Dy2OS2 (P2_1/c) was studied in DFT-r2SCAN, where its static k value equals 16.4.
CsRb3S2 (P-4m2) was studied in DFT-PBEsol, where its static k value equals 6.6.
Within DFT-r2SCAN, monoclinic double perovskite Ba2NbNdO6 (C2/m) is found to have a static k value of 46.6. Experimentally, it has a static permittivity of 44 (Hakki-Coleman resonator).
Within DFT-PBEsol, H5KNa2Zn (Immm) (-1% biaxial strain in the (001) plane) is found to have a static k value of 14.0.
Li4OsH6 (R-3c) was studied in DFT-r2SCAN, where its static k value equals 11.2.
KGaC2O6 (R-3) (on the lattice of KAlC2O6) was studied in DFT-PBEsol, where its static k value equals 6.9.
YSAt (P21/m) (on the lattice of BiSAt) was studied in DFT-PBEsol, where its static k value equals 8.8.
Within DFT (LDA), Ba5O15Ta4 (P-3m1) is found to have a static k value of 34.7. As measured, it has a static permittivity of 28 (ceramic, at 5.55 GHz).
Within DFT-r2SCAN, chalcopyrite P2SiZn (I-42d) is found to have a static k value of 11.2. Experimentally, it has a static permittivity of 11.52 (average over crystal directions).
Within DFT-r2SCAN, Cs3O4P (Pnma) is found to have a static k value of 8.5.
Within DFT-r2SCAN, kappa-AlF3 is found to have a static k value of 4.4. Measurements on AlF3 (R-3c) find a static permittivity of 6.
O6Sn2Ti (P4_2/mnm) was studied in DFT-HSE06, where its static k value equals 23.1.
Cs2Te (Pnma) was studied in r2SCAN and r2SCAN+rVV10, where its static k value equals 8.8.
Within r2SCAN+D4, AgO2Rb5Te (P4/mmm) is found to have a static k value of 7.1.
Within DFT-r2SCAN, MgInF5 (C2/c) is found to have a static k value of 7.3.
Within DFT-r2SCAN, smithsonite (CO3Zn) is found to have a static k value of 9.7. Experimentally, it has a static permittivity of 9.58 (powder, coaxial line at 900 MHz).
Within r2SCAN+U and HSE06, ZnFeAlO4 (Imma) is found to have a static k value of 11.5.
Within r2SCAN+U and HSE06, HKMn2O9P2 (P2_1/m) is found to have a static k value of 7.6.
Br2GaI (P6_3/mmc) was studied in DFT-PBEsol (remark: doubtful: it relaxed to a cell whose proportions differ from the given one's by over 8%), where its static k value equals 15.5.
Within DFT-r2SCAN, beta-Al2O5Ti (Cmcm) is found to have a static k value of 14.3.
Within r2SCAN+U and HSE06, AsFeO4 (Imma) is found to have a static k value of 10.2.
CdGeSe4Zn (I-4) (+1.2% uniaxial strain along [100]) was studied in DFT-r2SCAN, where its static k value equals 10.3.
bixbyite In2O3 (Ia-3) was studied in DFT-r2SCAN, where its static k value equals 10.5.
Within DFT-r2SCAN, La2S2Te (Immm) is found to have a static k value of 12.8.